First-principles data

| formula | symmetry | case | method | remark | result | observed |
|---|---|---|---|---|---|---|
| F-43m ZnTe(110)/Fm-3m PbSe(100) heterojunction, lattice match 4 | - | - | r²SCAN+rVV10 with HSE06 band edges | - | VBM of the film relative to the substrate -0.168 eV; CBM of the film relative to the substrate 1.56 eV | - |
| FeK3As2O6 | P-3m1 | - | r²SCAN+U | - | average spin moment m_s per Fe site including the moments it induces 5 μB | - |
| uranyl oxide | P-3m1 | - | r²SCAN+rVV10 | - | calculated band gap 2.08 eV | UO3 (Pm-3m): band gap 2.17 eV (experimental value quoted from Idriss) |
| Al3PtCa3Ge2 | P-62m | - | r2SCAN | - | resistivity ρ_a at T = 300 K 28 μΩ·cm; ρ (I ∥ c) at 300 K 38 μΩ·cm | - |
| ZrNa2Br6 | R-3 | - | r2SCAN | - | non-SOC r2SCAN band gap 3.12 eV | - |
| barium aluminum niobate | Fm-3m | Nb on the Al site (Nb_{Al}) | r²SCAN with HSE06 band edges | further charges may be stable | unpaired electron number in the q = +2 state 0.00; unpaired electron number in the q = +1 state 1; unpaired electron number in the q = 0 state 2; unpaired electron number in the q = -1 state 3 | - |
| (111)-oriented A15 SnMo3 surface | - | Sn-terminated, with 3 Mo beneath | r2SCAN | - | E_vac − E_F 4.44 eV | - |
| Ga2IrNi | P4/mmm | - | r2SCAN | - | density ρ 12.36 g/cc; formation energy with respect to competing phases 95 meV atom⁻¹; cohesive energy 4.71 eV/atom; Fermi-level density of states 0.51 per eV per atom | - |
| Sn3Pd2 | P-3m1 | - | SG4 | - | bulk modulus 99 GPa | - |
| ordered Hf0.5Zr0.5O2 | Pc | Sr at the Hf position adjacent to an O vacancy defect (Sr_{Hf}–v_{O}), alloy in an ordered configuration | HSE06 | shallow levels aren't counted | minimum stable defect charge q -4 e | - |
| RuFe2B3 | R32 | - | SCAN+rVV10 | - | N(E) within ~0.4 eV of E_F 0.367 states/eV per atom; ΔH_mix relative to RuB (P-6m2) and FeB (P-6m2) 40.86 meV atom⁻¹ | - |
| caesium sulphide | P63/mmc | - | HSE06+D3 | - | total magnetic moment per atom 0.00 μB per atom | - |
| cubic Laves phase Pd2Ca | - | - | r2SCAN | - | total e–ph coupling constant 0.23; share of the total EPC constant due to the three lowest-frequency phonon branches 41 %; superconducting critical temperature T_c 0.00 K; T_c^aniso 0.00 K; electronic heat capacity coefficient renormalised by electron-phonon coupling 5.4 mJ/(K² mol of formula units); total density of states at E_F (spin up + spin down) 0.63 per eV per atom | - |
| Sn2Ga3IrLa3 | P-62m | - | r2SCAN | - | n(Sn 5p) per atom summed over filled states 2.7; normalized first moment of the occupied Sn 5p projected density of states about E_F -2.12 eV | - |
| Fe2K3Cl9 | P-3m1 | - | r²SCAN+U+rVV10 | - | modulus of rigidity (G) 13.7 GPa; Young's modulus 35.0 GPa; Poisson's ratio 0.28; density ρ 2.66 g/cc; K 26.4 GPa; A^U 0.53 | - |
| AlNi2Sc6 | Immm | - | r2SCAN | - | lightness (L*) 78; a* 1; b* 3; C* (CIELAB color) 4 | - |
| ordered ZnSe0.5S0.5 | P3m1 | positive charge carriers (holes) | r²SCAN + spin-orbit coupling | - | S at carrier concentration 1e+18 cm⁻³ and T = 600 K 573 uV/K; S at carrier concentration 1e+19 cm⁻³ and T = 600 K 378 uV/K; S at carrier concentration 1e+20 cm⁻³ and T = 600 K 206 uV/K; S at carrier concentration 1e+21 cm⁻³ and T = 600 K 87 uV/K | - |
| pentaniobium trisilicide | Fmmm | W at the Nb position (W_{Nb}) (4-fold site), 1 out of 20 | HSE03 | - | N(E) within ~0.4 eV of E_F 0.380 states/eV per atom | - |
| Al4BaSe7 | Pmn21 | - | HSE06 | - | calculated direct band gap 3.43 eV; calculated E_gap with SO coupling 3.26 eV | - |
| Zn2AgBO4 | I-42m | - | r2SCAN | - | average on-site harmonic force constant for silver 82 N/m; average on-site harmonic force constant for zinc 155 N/m; average on-site harmonic force constant for boron 434 N/m; average on-site harmonic force constant for oxygen 271 N/m | - |
| Pb3As2S8 | R-3c | - | r2SCAN | - | total magnetic moment per atom 0.00 μB per atom | - |
| RhNbGe | Pnma | positive charge carriers (holes) | HSE06 + spin-orbit coupling | - | S at carrier concentration 1e+18 cm⁻³ and T = 600 K 15 uV/K; S at carrier concentration 1e+19 cm⁻³ and T = 600 K 15 uV/K; S at carrier concentration 1e+20 cm⁻³ and T = 600 K 17 uV/K; S at carrier concentration 1e+21 cm⁻³ and T = 600 K 27 uV/K | - |
| GdCeO2S | P3m1 | - | r2SCAN | - | basal-plane hole effective mass 20 m_0 | - |
| Mo3Ca2O8 | P-1 | - | r²SCAN+U | - | energy above the ground-state hull 46 meV atom⁻¹; density ρ 4.72 g/cc | - |
| VBr3F6 | P-1 | - | r²SCAN+rVV10 | - | average Bader volume of V 5.7 Å3; average Bader volume of Br 29.8 Å3; average Bader volume of F 14.8 Å3 | - |
| AlAgKF6 | C2 | - | HSE06 | - | lowest optical phonon frequency at Γ (imaginary shown as negative) -33.40 cm⁻¹ | - |
| CdHg2S3 | Cc | - | HSE06 + spin-orbit coupling | - | intrinsic Seebeck coefficient at 600 K -552 uV/K; intrinsic Seebeck coefficient at 900 K -345 uV/K | - |
| Zn3AgLa2 | Fmmm | - | r2SCAN | - | spectral extent of optical hyperbolicity 0.00 eV; mean imaginary dielectric constant ε₂ due to interband transitions at wavelengths of 800 to 2500 nm 42 | - |
| F-43m SiC(100)/P-421m AgYTe2(001) stack | - | - | r²SCAN+rVV10 | - | shortest film–substrate distance 2.15 angstrom | - |
| Zn2MgN2 | P-3m1 | - | r2SCAN | - | mean Bader charge on magnesium atoms 1.73 e; mean Bader charge on zinc atoms 0.94 e; mean Bader charge on nitrogen atoms -1.80 e | - |
| CFTSe | I-42m | - | r2SCAN | without LO-TO splitting | highest optical phonon frequency at Γ 239 cm⁻¹ | - |
| NaGaSiS4 | Cmcm | - | r2SCAN | - | n(Ga 4s) per atom summed over filled states 0.9; barycentre of the filled part of the Ga 4s band referenced to the valence band edge E_v -7.69 eV; n(Ga 4p) per atom summed over filled states 1.6; n(Si 3p) per atom summed over filled states 2.1; n(S 3p) per atom summed over filled states 4.7; barycentre of the filled part of the S 3p band referenced to the valence band edge E_v -2.61 eV | - |